DFT results

CeIrI in P3̄m1 by r2SCAN+rVV10 -> ΔE_hull 18 meV/atom, atomization energy per atom 5.64 eV per atom, DOS(E_F) 0.38 per eV per atom, bare electronic specific heat coefficient γ 2.67 mJ/(mol K²), mass density 8.20 g/cc, formation energy per atom including spin-orbit coupling -1.156 eV per atom
HfTi₇Ta₄Fe₄ in C2/m by PBEsol+DMFT -> γ_el 67.95 mJ/(mol K²)
NbAl in C2/m by PBEsol+DMFT -> γ_el 2.396 mJ/(mol K²)
ScCo in Pm3̄m by r2SCAN, harmonic, at constant volume -> isochoric heat capacity at 298 K from r2SCAN harmonic lattice dynamics 46.2 J/(mol K)
FeAl₃ in P4₂/mnm by r²SCAN -> phonon entropy S_ph(50 K) 3.2 J/(mol K), phonon entropy S_ph(100 K) 17.2 J/(mol K), phonon entropy S_ph(200 K) 54.8 J/(mol K), phonon entropy S_ph(298 K) 86.0 J/(mol K), phonon entropy S_ph(600 K) 150.0 J/(mol K), phonon entropy S_ph(1000 K) 199.6 J/(mol K)
1T-NiTe2 in P-3m1 by r²SCAN -> Δ_SC 0.077 meV, London magnetic penetration depth 51 nm, coherence length 1200 nm, electronic specific heat coefficient γ including electron-phonon enhancement 5.1 mJ/(K² mol of formula units), total density of states at E_F (spin up + spin down) 0.49 per eV per atom, Drude plasma energy 4.7 eV; vs observed: Sommerfeld coefficient = 4.59 mJ/(mol K²) (from the low-temperature heat capacity, on a single crystal)
BaZnTi₂N₄ in P2₁3 by PET-MAD, harmonic, on a structure that the potential relaxed and DFT didn't -> ω_upper/ω_lower of the lowest phonon gap (MLIP, 1 if none) 1.11, ZPE (MLIP) 65.5 meV/atom, vibrational entropy at 298 K from a machine-learning potential 169.6 J/(mol K)
Hf₂AlC in R3̄m by r²SCAN -> ΔE_hull 62 meV/atom, atomization energy per atom 6.71 eV per atom, DOS(E_F) 0.24 per eV per atom, bare electronic specific heat coefficient γ 2.32 mJ/(mol K²), mass density 9.95 g/cc, formation energy per atom including spin-orbit coupling -0.734 eV per atom; vs observed: Hf2AlC (P63/mmc): density = 9.94 g/cm³ (theoretical density from lattice parameters)
Mn₃NiAs₂ in Pmc2₁ by r²SCAN -> ΔE_hull 21 meV/atom, atomization energy per atom 3.74 eV per atom, DOS(E_F) 0.23 per eV per atom, bare electronic specific heat coefficient γ 3.24 mJ/(mol K²), mass density 6.94 g/cc
CaPtAl₆ in P4/mmm by r²SCAN -> ΔE_hull 25 meV/atom, atomization energy per atom 4.19 eV per atom, DOS(E_F) 0.31 per eV per atom, bare electronic specific heat coefficient γ 5.84 mJ/(mol K²), mass density 4.26 g/cc, formation energy per atom including spin-orbit coupling -0.525 eV per atom
a-(Ta₂O₅)₀.₃₈₅(TiO₂)₀.₄₆₂(Bi₂O₃)₀.₁₅₄ by r2SCAN+rVV10 (remark: a learned potential made the glass) -> vibrational entropy at room temperature 2.50 k_B per atom, ZPE 68.9 meV/atom
Ni₅PtAl₆ in Cmmm by r²SCAN -> ΔE_hull 20 meV/atom, atomization energy per atom 4.94 eV per atom, DOS(E_F) 0.38 per eV per atom, bare electronic specific heat coefficient γ 10.7 mJ/(mol K²), mass density 7.36 g/cc, formation energy per atom including spin-orbit coupling -0.724 eV per atom
(101̄0) CoAl₅ surface in P3̄m1, 7.3 Å film by PBEsol+DMFT -> γ_el 14.676 mJ/(mol K²)
TlFeSe₂ in C2/m, -1% uniaxial strain along [010] by PBEsol+DMFT (remark: not the ground state) -> γ_el 10.448 mJ/(mol K²)
reznitskyite (CaMgVO₄F) by r²SCAN -> molar heat capacity at constant volume at 50 K 20.8 J/(mol K), molar heat capacity at constant volume at 100 K 62.4 J/(mol K), molar heat capacity at constant volume at 200 K 120.8 J/(mol K), molar heat capacity at constant volume at 298 K 149.6 J/(mol K), molar heat capacity at constant volume at 600 K 182.4 J/(mol K), molar heat capacity at constant volume at 1000 K 192.8 J/(mol K)
Mg₂Zr₂Mn in I4/mmm, -1% uniaxial strain along [110] by PBEsol+DMFT -> γ_el 9.785 mJ/(mol K²)
Ni₃In₇ with 1 of 6 Ni atoms replaced by Au and 6 of 14 In atoms by Pb by r²SCAN (remark: it fails the test of stability) -> volumetric change from elements to compound -6.90 %, energy of formation ΔE_f -0.0305 eV/atom, reaction energy for formation from competing phases 0.13 eV/atom
VS₂ in P6₃/mmc by PBEsol+DMFT -> γ_el 8.736 mJ/(mol K²)
Sc6Ni2Ga in Immm by r²SCAN -> ΔE_hull 3 meV/atom, atomization energy per atom 4.45 eV per atom, DOS(E_F) 0.81 per eV per atom, bare electronic specific heat coefficient γ 17.10 mJ/(mol K²), mass density 4.30 g/cc
Ba₂SrBi₂ in Cmc2₁ by r2SCAN+rVV10 -> phonon entropy S_ph(50 K) 69.0 J/(mol K), phonon entropy S_ph(100 K) 138.5 J/(mol K), phonon entropy S_ph(200 K) 220.0 J/(mol K), phonon entropy S_ph(298 K) 269.0 J/(mol K), phonon entropy S_ph(600 K) 355.5 J/(mol K), phonon entropy S_ph(1000 K) 419.0 J/(mol K)
ordered Ba₀.₅Ca₀.₅Ga₂ in Immm by r²SCAN -> ΔE_hull 47 meV/atom, atomization energy per atom 3.12 eV per atom, DOS(E_F) 0.42 per eV per atom, bare electronic specific heat coefficient γ 3.00 mJ/(mol K²), mass density 4.83 g/cc
Zr₆Co₂Ag in Immm by r²SCAN -> ΔE_hull 80 meV/atom, atomization energy per atom 5.26 eV per atom, DOS(E_F) 0.83 per eV per atom, bare electronic specific heat coefficient γ 17.64 mJ/(mol K²), mass density 7.23 g/cc
olivine-type LiCoAsO₄ by r2SCAN+U -> phonon entropy S_ph(50 K) 6.3 J/(mol K), phonon entropy S_ph(100 K) 29.4 J/(mol K), phonon entropy S_ph(200 K) 84.0 J/(mol K), phonon entropy S_ph(298 K) 130.9 J/(mol K), phonon entropy S_ph(600 K) 233.8 J/(mol K), phonon entropy S_ph(1000 K) 317.8 J/(mol K)
MoSi in P4/nmm by PBEsol -> S_298.15 44.00 J/(mol K)
Pd₂NiIn in P4/mmm, on the lattice of Pd2AuIn by PBEsol+DMFT -> γ_el 111.00 mJ/(mol K²)
BaGeIrO6 in P312 by r²SCAN -> molar heat capacity at constant volume at 50 K 34.2 J/(mol K), molar heat capacity at constant volume at 100 K 72.9 J/(mol K), molar heat capacity at constant volume at 200 K 132.3 J/(mol K), molar heat capacity at constant volume at 298 K 168.3 J/(mol K), molar heat capacity at constant volume at 600 K 207.0 J/(mol K), molar heat capacity at constant volume at 1000 K 217.8 J/(mol K)
V₅Ge₃ in P6₃/mcm, -3% biaxial strain in the (0001) plane by PBEsol+DMFT -> γ_el 32.224 mJ/(mol K²)
scheelite-type CaMoO4 in I41/a by r2SCAN, harmonic, at constant volume -> isochoric heat capacity at 298 K from r2SCAN harmonic lattice dynamics 112.2 J/(mol K); vs observed: heat capacity = 114.3 J/(mol K) (298.15 K, low-temperature calorimetry)
HfNb₃C₄ in Pm3̄m by PBEsol, harmonic -> ratio of upper to lower edge frequency of the lowest phonon band gap (PBEsol, 1 if no gap) 2.11, phonon zero-point energy (ZPE) with the PBEsol functional 71.0 meV/atom, PBEsol vibrational entropy S_vib at 298 K 144.0 J/(mol K)
Sr₂PdCu₂ in C2/c by r²SCAN -> ΔE_hull 90 meV/atom, atomization energy per atom 3.30 eV per atom, DOS(E_F) 0.48 per eV per atom, bare electronic specific heat coefficient γ 5.60 mJ/(mol K²), mass density 5.94 g/cc
V₂Rh₆Ir in C2/m by r²SCAN -> ΔE_hull 78 meV/atom, atomization energy per atom 5.78 eV per atom, DOS(E_F) 0.99 per eV per atom, bare electronic specific heat coefficient γ 20.88 mJ/(mol K²), mass density 12.34 g/cc, formation energy per atom including spin-orbit coupling -0.322 eV per atom
Co₂RuZnN in P4/mmm by r²SCAN -> ΔE_hull 48 meV/atom, atomization energy per atom 4.40 eV per atom, DOS(E_F) 0.45 per eV per atom, bare electronic specific heat coefficient γ 5.30 mJ/(mol K²), mass density 8.93 g/cc